Q: What does r2SCAN with HSE06 band edges give for a B-on-Al antisite in YAB (yttrium aluminium borate) (at the chemical potential limit most favorable to the defect) (remark: further charges may be stable)?
A: The energy of formation for net charge 0 with the electron chemical potential at the VBM is 2.68 eV, the energy of formation for net charge -1 with the electron chemical potential at the VBM is 8.99 eV and the energy of formation for net charge -2 with the electron chemical potential at the VBM is 15.56 eV.

Task: estimate the r2SCAN meta-GGA result for MoAl2 [Cmcm].
Answer: absorption cross section per unit volume of a small sphere in water from 400 to 700 nm 8.1 μm²/μm³ and absorption cross section per unit volume of a small sphere in water from 700 to 1350 nm 3.8 μm²/μm³

Task: estimate the DFT (PBEsol) result for Au4S3 [I41/amd].
Answer: average volume per atom 23.1 Å^3/atom

Q: What does r2SCAN meta-GGA give for Cs(HF)(H2PO4) [Pbca]?
A: The formation enthalpy is -1.93 eV/atom.

Task: estimate the r2SCAN meta-GGA result for Ca3(BO3)2 (tricalcium borate) [Pnnm].
Answer: single-crystal elastic constant C44 30.5 GPa, single-crystal elastic constant C55 58.2 GPa and single-crystal elastic constant C66 55.4 GPa

Q: What does DFT (PBEsol) give for RbAgSb2S4 [C2]?
A: The average volume per atom is 29.4 Å^3/atom.

Task: estimate the r2SCAN+rVV10 result for BaYS2 [R-3m].
Answer: bulk modulus 71 GPa

Q: What does DD-PBE0 give for BaAg2SnS2Se2 [C2] (ε_biax = +2% in the (001) plane)?
A: The computed lowest direct band-gap energy E_dir is 1.918 eV.

Q: What does r2SCAN meta-GGA give for NbWMo2 [P4/mmm]?
A: The electric field gradient (EFG) V_zz at niobium nuclei is 1.81 ×10²¹ V/m², the η of the EFG at Nb is 0.00, the magnitude of the Nb quadrupole coupling constant is 14.0 MHz, the position of the highest-frequency peak in the niobium NQR spectrum is 2.33 MHz, the electric field gradient (EFG) V_zz at tungsten nuclei is -5.98 ×10²¹ V/m² and the η of the EFG at W is 0.00.

Task: estimate the r2SCAN meta-GGA result for BaSrBiSbO6 [R3].
Answer: energy separation ΔE to the next valence band 1.07 eV

Task: estimate the r2SCAN+rVV10 shifted to the HSE06 gap result for C11H11CuNO7 [P-1].
Answer: static refractive index n(0) 1.79, high-frequency dielectric constant 3.21, optical constant n at 589 nm 1.85, long-wavelength birefringence 0.451, Δn at 589 nm 0.519 and Abbe number 19

Q: What does r2SCAN+rVV10 give for K2TcCl6 (potassium hexachlorotechnetate(IV)) [Fm-3m]?
A: The mean-field ordering temperature is 26 K, the Curie–Weiss temperature is -78 K, the spin-wave bandwidth is 9.0 meV and the maximum magnon velocity is 6.6 km s⁻¹.
As measured, it has a Curie-Weiss temperature of -87 K (face-centred cubic, K2PtCl6 type).

Task: estimate the r2SCAN meta-GGA result for Sc2Al2Si2C5 [R-3m].
Answer: average volume per atom 11.3 Å^3/atom

Task: estimate the r2SCAN meta-GGA result for YSc3Pt4 [P4/mmm].
Answer: intensity reflection coefficient at 450 nm 22 %, intensity reflection coefficient at 550 nm 54 %, intensity reflection coefficient at 633 nm 59 % and intensity reflection coefficient at 650 nm 60 %

Q: What does r2SCAN meta-GGA give for Zr4SnC2As [P-6m2]?
A: The bulk modulus is 150 GPa.

Task: estimate the r2SCAN meta-GGA result for ZrPt6Ga [P4/mmm].
Answer: ω_p 3.64 eV, v_F,rms 4.03 ×10⁵ m/s, product of electrical resistivity ρ and carrier mean free path λ 16.8 ×10⁻¹⁶ Ω m², lowest Drude plasma frequency 3.61 eV, ω_p,max 3.71 eV and resistivity × MFP along the best axis 16.1 ×10⁻¹⁶ Ω m²

Q: What does WC give for ScZrRuCo [F-43m] (on the lattice of ScZrRuIr)?
A: The electronic density of states near the Fermi level (within about 0.2 eV) is 0.458 states/eV per atom, the spin polarisation near the Fermi level is 31.10 % and the maximum atom-resolved spin moment is 0.398 Bohr magnetons.

Task: estimate the r2SCAN meta-GGA result for Nb9Mo [P21/m].
Answer: electric field gradient (EFG) V_zz at molybdenum nuclei 1.20 ×10²¹ V/m², η of the EFG at Mo 0.35, magnitude of the Mo quadrupole coupling constant 0.639 MHz and position of the highest-frequency peak in the molybdenum NQR spectrum 0.187 MHz

Q: What does r2SCAN meta-GGA give for Pd5Zn6 [Immm]?
A: The density of states at the Fermi level is 0.31 per eV per atom.

Q: What does r2SCAN meta-GGA give for Sc2FeGa8 [P4/mmm]?
A: The max. atomic-sphere spin moment m_s is 1.87 Bohr magnetons.

Q: What does r2SCAN shifted to the HSE06 gap + SOC give for Hf2Pd2GaBi [I-42d]?
A: The computed absorption onset relative to the band gap is 0.60 eV, the direct-transition absorption onset at α = 10 × 10⁴ cm⁻¹ is 1.40 eV, the direct absorption coefficient at 589 nm is 45 per μm and the maximum theoretical PV efficiency for a 0.5-micrometer-thick absorber (direct absorption only) is 9.4 %.

Task: estimate the r2SCAN meta-GGA result for SrPd4Sn2 [I4/mcm].
Answer: electric field gradient (EFG) V_zz at strontium nuclei 10.6 ×10²¹ V/m², η of the EFG at Sr 0.00, magnitude of the Sr quadrupole coupling constant 78.1 MHz, position of the highest-frequency peak in the strontium NQR spectrum 13.0 MHz, electric field gradient (EFG) V_zz at palladium nuclei -5.52 ×10²¹ V/m² and η of the EFG at Pd 0.98

Task: estimate the r2SCAN meta-GGA result for MgZr(SO4)3 [R3c].
Answer: powder SHG coefficient 1.01 pm/V, maximum second-order NLO coefficient d for co-polarized fundamental and SH waves 1.39 pm/V and Miller's delta 0.273 pm/V

Task: estimate the r2SCAN meta-GGA result for stannite-type CZGeSe (uniaxial strain ∥ [100]: -3.6%).
Answer: average volume per atom 21.6 Å^3/atom
When unstrained Cu2ZnGeSe4 (I-42m) is measured, the volume is 21.73 Å³/atom (diffraction).